DFT results

Calculations on ZrLi8O6 [R-3] with the RPA on the volume (on PBEsol's orbitals) yield a V0 (RPA) of 8.93 Å³ per atom. When NaCl (Fm-3m) is measured, the volume is 21.99 Å³/atom (293 K, diffraction). With the RPA on the volume (on PBEsol's orbitals), we obtain for NaCl a V0 (RPA) of 22.02 Å³ per atom. Calculations on NaScTi2O6 [P21/m] with the RPA on the volume (on PBEsol's orbitals) yield a V0 (RPA) of 10.42 Å³ per atom. With the RPA on the volume (on PBEsol's orbitals), we obtain for NaNb(BO3)2 [R-3] a V0 (RPA) of 10.90 Å³ per atom. Calculations on CdLa2GeO6 [R-3] with the RPA on the volume (on PBEsol's orbitals) yield a V0 (RPA) of 12.96 Å³ per atom. Calculations on Ga2AgS3I [Cm] with the RPA on the volume (on PBEsol's orbitals) yield a V0 (RPA) of 24.23 Å³ per atom. Experimentally, TiLi2F6 (P42/mnm) has a volume of 10.64 Å³/atom (diffraction). Calculations on trirutile-type TiLi2F6 with the RPA on the volume (on PBEsol's orbitals) yield a V0 (RPA) of 10.63 Å³ per atom. With the RPA on the volume (on PBEsol's orbitals), we obtain for ThBaI6 [R-3] a V0 (RPA) of 47.84 Å³ per atom.